Computed values

Crystal	Symmetry	Case	Theory	Result	experiment
Sr8In	I4/mmm	-	DFT-r2SCAN	intraband plasma frequency 2.31 eV; Fermi-surface rms average of v_F 3.57 ×10⁵ m/s; λ × ρ_0 35.5 ×10⁻¹⁶ Ω m²; lowest plasma frequency ω_p 2.30 eV; ω_p,max 2.33 eV; best-axis ρλ 33.5 ×10⁻¹⁶ Ω m²	-
tetragonal Ag2CuAsSe4	I-4	(1 0 2) surface plane	r2SCAN+rVV10	surface energy σ 0.44 J m-2	-
triclinic C12H10BiI3N2	P-1	-	r2SCAN+rVV10	shear elastic modulus 8.1 GPa; E-modulus 20.9 GPa; Poisson's ratio ν 0.29; crystallographic density D_x 3.08 g/cm^3; bulk modulus under hydrostatic loading 10.9 GPa; universal elastic anisotropy index 13	-
orthorhombic Sc2Zn5Sn	Cmcm	-	DFT-r2SCAN	ρ × λ (worst axis) 54.0 ×10⁻¹⁶ Ω m²	-
Ba2SiP4	I-42d	-	DFT-r2SCAN	computed band-gap energy 1.15 eV	-
NiAs-type titanium monoselenide	-	-	DFT-r2SCAN	cell volume per atom 18.1 Å³ per atom	volume 17.06 Å³/atom (diffraction)
CsRb2BP2	C2/c	-	PBEsol, with HSE06's band energies	acoustic-phonon resistivity share ρ_ac/ρ for electrons (nearest 5%) 0.00 %; electron momentum scattering time 10 fs; electron mobility along the highest-mobility axis (full matrix elements) 37 cm2/V·s; magnitude of the Seebeck coefficient at an electron concentration of 10¹⁸ cm⁻³ in that model 400 μV/K; electron density-of-states effective mass (HSE06) 0.51 m_e; n-type weighted mobility μ_n(m_d*/m_0)^(3/2) 13 cm2/V·s	-
orthorhombic EuGa2Se4	Fddd	-	HSE06+D3	computed band-gap energy 2.05 eV	-